Computed values

1. K2AgNbO4 (space group I-4), on the lattice of K2NaNbO4: HISS+SOC theoretical energy gap 4.44 eV
2. RbBe4(BO3)3 (space group Pnma): r²SCAN 4p orbital population per Rb atom (occupied states) 5.9, mean energy of the filled rubidium 4p states measured from the valence band edge -8.58 eV, 2p orbital population per B atom (occupied states) 1.1, mean energy of the filled boron 2p states measured from the valence band edge -4.44 eV, 2p orbital population per O atom (occupied states) 5.0, mean energy of the filled oxygen 2p states measured from the valence band edge -2.96 eV
3. Au<sub>5</sub>Ga<sub>4</sub> (space group I4/m, no. 87): r²SCAN average QTAIM atomic volume of Au 23.2 Å3, average QTAIM atomic volume of Ga 17.1 Å3
4. Ba<sub>3</sub>CeU<sub>2</sub>O<sub>9</sub> (space group P3m1, no. 156): r2SCAN+U ΔE<sub>hull</sub> 60 meV per atom, mass per unit volume 7.22 g/cc
5. Fe2RuZn3 (space group P4/mmm): r²SCAN heat of formation 0.08 eV per atom
6. ZrSi2 on InGaP2(110): r2SCAN with HSE06 band edges (remark: this method failed a lab check: a barrier's change between two contacts on one III–V crystal; this method failed a lab check: a barrier's change between two nitrides or other such compounds on Si or Ge) n-type barrier height 0.703 eV, p-type barrier height 1.03 eV
7. KScO<sub>2</sub> (space group R-3m, no. 166), substitutional C on the O site (C<sub>O</sub>), growth conditions giving the lowest defect formation energy: r2SCAN with HSE06 band edges (remark: further charges may be stable) formation energy E<sub>f</sub> of the defect with charge -2 for a Fermi level at the top of the valence band 11.59 eV
8. α′-Ga<sub>2</sub>S<sub>3</sub> (space group Cc, no. 9), electrons: HSE06 with spin–orbit coupling peak thermoelectric power factor per relaxation time at 300 K 7.8 ×10¹⁰ W/(m K² s), peak thermoelectric power factor per relaxation time at 600 K 23 ×10¹⁰ W/(m K² s), peak thermoelectric power factor per relaxation time at 900 K 40 ×10¹⁰ W/(m K² s)
9. MgAl<sub>2</sub>TiO<sub>6</sub> (space group R3, no. 146), substitutional Co on the Mg site (Co<sub>Mg</sub>): r2SCAN with HSE06 band edges zero-phonon line (ZPL) for electron capture at q = +2 4.02 eV, Franck-Condon shift d<sub>FC</sub> for capture of an electron by a center of charge +2 0.72 eV, average phonon energy for electron capture in charge state +2 80 meV, PL band maximum ħω_max for radiative capture of a CBM electron in charge state +2 3.30 eV
10. imiterite Ag<sub>2</sub>HgS<sub>2</sub>: PBEsol theoretical energy gap 0.47 eV
11. AgCu<sub>2</sub>SbS<sub>4</sub> (space group Pmn2<sub>1</sub>, no. 31): r2SCANh magnetic moment per atom 0.00 μB per atom
12. LiNd2RuO6 (space group P21/c), (011) surface: r²SCAN (remark: 4f levels left out) surface ionization potential 4.36 eV
13. Al(001) on MgO(001) (rock salt structure): r2SCAN+rVV10 (remark: this method failed a lab check: a work of adhesion's change between two substrates) reversible work per unit area to separate the interface into two free surfaces 0.52 J/m2, interfacial work of adhesion (bounded above by 2γ of the metal) 0.52 J/m2, contact angle θ 124 °
14. UMn<sub>2</sub>Si<sub>2</sub> (space group I4/mmm, no. 139): r²SCAN maximum local moment m<sub>max</sub> 3.13 μB, magnetization 0.00 T, magnitude of the spin polarisation of the Fermi-level density of states 0.00 %, E(lowest non-FM order) − E(FM) -90 meV per magnetic atom
15. C<sub>10</sub>H<sub>6</sub>Ga<sub>2</sub>F<sub>4</sub>N<sub>4</sub> (space group C2/m, no. 12), uniaxially strained by +3% along [001]: HSE06+BSE binding energy E<sub>b</sub> of the lowest-energy direct exciton 1.505 eV, energy of the lowest optically active exciton 3.635 eV, refractive index at 589 nm including excitonic effects 1.841
16. RuAl2 (space group I4/mmm), -0.75% uniaxial strain along [110]: WC theoretical energy gap 0.00 eV [measured: unstrained RuAl2 (Fddd): band gap 0.3 eV (polycrystal, 95% dense, Arrhenius fit of resistivity above 500 K)]